First-principles data

formula; symmetry; system; functional; remark; result; lab value
Y2Rh2Al; Immm, orthorhombic; -; r2SCAN; -; "small-sphere absorption in water over the 400–700 nm range 16 μm²/μm³; small-sphere absorption in water over the 700–1350 nm range 6.1 μm²/μm³"; -
LaCuOSe; P4/nmm; La vacancy, in the growth that favours it most; r2SCAN with HSE06 band edges; further charges may be stable; energy of formation for net charge -3 with the electron chemical potential at the VBM 3.64 eV; -
Ba2Hf3O8; C2/m, monoclinic; barium self-interstitial (Ba_i); HSE06; further charges may be stable; "charge-state transition level (2+/1+) referenced to the VBM 4.93 eV; charge-state transition level (2+/1+) under the CBM 0.77 eV"; -
CaHfSi2O7; C2, monoclinic; -; r2SCAN; signs depend on the cell's orientation; "electronic part of the linear electro-optic coefficient r41 0.36 pm/V; electronic part of the linear electro-optic coefficient r43 -0.25 pm/V; electronic part of the linear electro-optic coefficient r32 -0.26 pm/V; electronic part of the linear electro-optic coefficient r52 0.36 pm/V; electronic part of the linear electro-optic coefficient r63 0.35 pm/V; electronic part of the linear electro-optic coefficient r22 0.38 pm/V"; -
Y2Pt; Pnma, orthorhombic; (100) plane strained biaxially by -1%; r2SCAN; -; "unit-cell parameter a 7.231 Å; cell length b 4.743 Å; c-axis lattice parameter 8.733 Å; mass density 8.271 g/cm3; mean nearest-neighbour distance 2.846 Å; shortest Y–X distance (X in the first shell) 2.822 Å"; -
Sr2ZnO3; C2/c, monoclinic; -; r2SCAN; -; "fixed-lattice el-ph contribution to dE_g/dT at room temperature -0.75 meV/K; electron-phonon zero-point renormalization of the band gap (fixed lattice) -420 meV; electron-phonon renormalization of the band gap at room temperature (fixed lattice) -539 meV"; -
RuPtAl2; P4/mmm, tetragonal; (211) slab; r2SCAN; -; work function Φ 4.58 eV; -
Ni(111)–corundum-type Al2O3(0001) interface; -; -; r2SCAN+rVV10 with HSE06 band edges; -; φ_Bn 4.96 eV; Ni on Al2O3 (amorphous): Schottky barrier for electrons 2.9 eV (film, ALD oxide, Ni/Al2O3/Ni diodes, Fowler-Nordheim tunnelling)
FeNbTe; F-43m, cubic; double counting: fixed, bands: r2scan, kelvin: 600; r2SCAN+DMFT at 600 K with a fixed double counting; -; spectral weight on magnetic ions normalised to the total at the poorer edge of the DMFT energy gap, assigned 0 if there is no gap or a broad band sets it 0.00 %; -
NiGeP; Pmn2_1, orthorhombic; -; r2SCAN; -; "C11 169 GPa; C12 124 GPa; C13 44.0 GPa; C22 269 GPa; C23 68.8 GPa; C33 334 GPa"; -
Fm-3m CaS(100) on I4/mmm Rb2HgO2(001), fit 2; -; -; r2SCAN+rVV10; -; "work of interfacial separation 0.264 J m⁻²; shortest distance across the interface 2.26 Å; interfacial dipole energy 1.45 eV"; -
Ti2Co2IrPtZn2; P-4m2, tetragonal; -; r2SCAN; -; net magnetic moment μ 0.00 μ_B/atom; -
Zr3Sb; I-4, tetragonal; -; r2SCAN; -; formation energy from the elements -0.58 eV atom⁻¹; -
Cd2OSe; I-42d, tetragonal; oxygen-site nitrogen (N_O); r2SCAN with HSE06 band edges; -; "number of unpaired electrons in the 0 charge state 1; number of unpaired electrons in the -1 charge state 0.00"; -
trigonal La2O3(0001) deposited on Lu2SiO5(10-1); -; -; r2SCAN+rVV10; -; "work of interfacial separation 1.31 J m⁻²; shortest distance across the interface 2.06 Å; interfacial dipole energy -1.25 eV"; -
Rb4KTl3Br8; R-3m; -; r2SCAN+rVV10; -; "conduction-band density-of-states effective mass 0.53 m₀; electron effective density of states (Nc) at room temperature 9.7e+18 cm^-3; energy difference between the first and second conduction bands 0.63 eV; hole mass 4.2 m₀; density-of-states mass m_d* for holes 12 m₀; effective density of states in the valence band at room temperature 1.1e+21 cm^-3"; -
CO2-III; Cmce; at 6 GPa; HSE06+D3; -; m_e* 1.15 m₀; -
α-Ga2O3; R-3c; C on O's site, in the growth that favours it most; r2SCAN with HSE06 band edges; -; "energy of formation for net charge +2 with the electron chemical potential at the VBM -0.42 eV; energy of formation for net charge -1 with the electron chemical potential at the VBM 7.86 eV; energy of formation for net charge -2 with the electron chemical potential at the VBM 11.84 eV"; -
Hf12.5Al25O62.5 glass; -; oxygen-site carbon (C_O), averaged over sites; HSE06; "this method missed its lab check; a learned potential made the glass; only 2 of 6 sites gave a value"; "unrelaxed charge transition level from E_VBM, 0 → -1 in the 0 geometry 5.48 eV; 0 → -1 charge transition level below the conduction band bottom, atoms fixed in the relaxed structure of charge state 0 0.38 eV"; -
BaIrP; Cmce, orthorhombic; -; r2SCAN; -; "colour parameter L* 70; a* -1; CIELAB b* (+ yellow, − blue) 3; CIE 1976 a,b chroma 3"; -
CaGa3Al4; P4/mmm, tetragonal; -; r2SCAN; -; "ε″ (interband, 3 eV) 25; ε″ (interband, 5 eV) 4.3"; -
LiMgZn2GaO5; C2; -; r2SCAN; -; V/N 11.4 A^3/atom; -
olivine-type NaErGeO4; -; -; r2SCAN; -; "electron–LO-phonon coupling constant α_e 2.02; electron polaron stabilization energy 131 meV; e⁻ polaron eff. mass 0.64 m₀; hole Fröhlich coupling constant 6.25; average ħω_LO 63 meV"; -
NbPtZn; P6_3/mmc, hexagonal; -; r2SCAN; -; "real permittivity ε′ at 633 nm -8.6; ε″(633 nm) 36"; -
Ca2Ag3AsO6; C2/m, monoclinic; -; r2SCAN with spin–orbit coupling; -; "Seebeck coefficient α (undoped, direction of maximum σ, T = 900 K) -563 μV/K; thermopower S at 900 K (undoped, direction of second-highest electrical conductivity) -369 μV/K; intrinsic Seebeck coefficient along the least conductive principal axis at 900 K -338 μV/K"; -
Ca5Al2Sb6; Pbam, orthorhombic; antimony-site tin (Sn_Sb), 4h position, fractional coordinates 0.02, 0.4, 0.5; HSE06; -; "charge-state transition level (0/1-) referenced to the VBM 0.32 eV; charge-state transition level (0/1-) under the CBM 0.31 eV"; -
Ba2GaPbN; P2_1/m, monoclinic; -; r2SCAN+rVV10; -; formation energy from the elements -0.76 eV atom⁻¹; -
In2AlMoO6; R3, rhombohedral; -; HSE06; -; maximum absolute site-projected moment within Mo spheres 1.73 μB; -
BaIn2O4; P21/c; on the r2SCAN structure; G0W0 from r2SCAN; -; calculated minimum vertical gap between the valence and conduction bands 3.09 eV; band gap 2.8 eV (monoclinic, powder, diffuse reflectance)
thiospinel ZnCo2S4; -; -; r2SCAN; -; wavenumber of the highest-lying longitudinal polar phonon 393 cm^-1; -
orthorhombic CaZrO3; Pnma; N on O's site, site 8d at 0.2 0.56 0.7, in the growth that favours it most; r2SCAN with HSE06 band edges; -; defect formation energy E^f for a mid-gap Fermi level 1.64 eV; -
zincblende Si0.5Ge0.5; F-43m, cubic; silicon-site carbon neighboring hydrogen in an interstitial position (C_Si–H_i), ordered alloy; r2SCAN; "C_Si–H_i(-1) can rearrange into a lower defect; C_Si–H_i can rearrange into a lower defect; C_Si(0) can rearrange into a lower defect"; complex binding energy (isolated defects minus complex) for (C_Si–H_i)^{1-} from C_Si^{0} + H_i^{1-} 0.82 eV; -